Compound  Space group  Case  measured  Functional  Result
LaNbN2  Pnma  -  -  r²SCAN  bulk modulus B_0 196 GPa
Ir (iridium)  -  +1.5% (110) biaxial strain  unstrained Ir (Fm-3m): band gap 0 eV (a metal, no gap)  MN12-SX  theoretical band gap 0.00 eV